DFT results

Calculations on α-silver gallium oxide (AgGaO2) with PET-OMAD-S (machine-learned potential) yield an entropy (298.15 K) of 89.84 J/(mol K).

Calculations on hexagonal close-packed rhenium (Re) (at 8 GPa) with PET-OMAD-S (machine-learned potential) yield an entropy (298.15 K) of 36.14 J/(mol K). As measured, Re (P63/mmc) at ambient pressure has a standard entropy of 36.9 J/(mol K) (298.15 K, evaluated compilation).

Calculations on VWN2 (P-6m2, #187) with PBEsol yield an entropy (298.15 K) of 61.64 J/(mol K).

Calculations on Zn2STe (R3m) with PBEsol yield an entropy (298.15 K) of 142.04 J/(mol K).

With PBEsol, we obtain for ordered Si0.5Ge0.5 (R-3m, #166) an entropy (298.15 K) of 25.42 J/(mol K).

Calculations on ordered Ta0.5Nb0.5C (R-3m, #166) with PBEsol yield an entropy (298.15 K) of 38.22 J/(mol K).

Calculations on CrSi2 (P6422) with PET-OMAD-S (machine-learned potential) yield an entropy (298.15 K) of 53.79 J/(mol K). Experiment gives it a standard entropy of 58.6 J/(mol K) (298 K).

With PET-OMAD-S (machine-learned potential), we obtain for Mg2CaSb2 (P-3m1, #164) an entropy (298.15 K) of 181.25 J/(mol K).

With PBEsol, we obtain for Be (beryllium) (P63/mmc, #194) an entropy (298.15 K) of 8.775 J/(mol K). When Be (P63/mmc) is measured, the standard entropy is 9.5 J/(mol K) (298.15 K).

With PBEsol, we obtain for LiNO3 (R-3c) an entropy (298.15 K) of 83.85 J/(mol K). As measured, it has a standard entropy of 88.7 J/(mol K) (hexagonal, 298 K).

Calculations on ordered Sc0.5Ga0.5N (R-3m, #166) with PET-OMAD-S (machine-learned potential) yield an entropy (298.15 K) of 35.88 J/(mol K).

Calculations on A-type yttrium oxide (Y2O3) (P-3m1, #164) with PBEsol yield an entropy (298.15 K) of 105.10 J/(mol K). When Y2O3 (cubic, Ia-3) is measured, the standard entropy is 99 J/(mol K) (298 K).

Calculations on AlGa2P2Sb (P3m1, #156) with PBEsol yield an entropy (298.15 K) of 175.02 J/(mol K).

With PBEsol, we obtain for AlInAsSb (P3m1, #156) an entropy (298.15 K) of 145.80 J/(mol K).

With PET-OMAD-S (machine-learned potential), we obtain for AlB2-type scandium diboride (ScB2) (at 15 GPa) an entropy (298.15 K) of 30.21 J/(mol K).

Calculations on B2AlN3 (P3m1, #156) with PET-OMAD-S (machine-learned potential) yield an entropy (298.15 K) of 37.998 J/(mol K).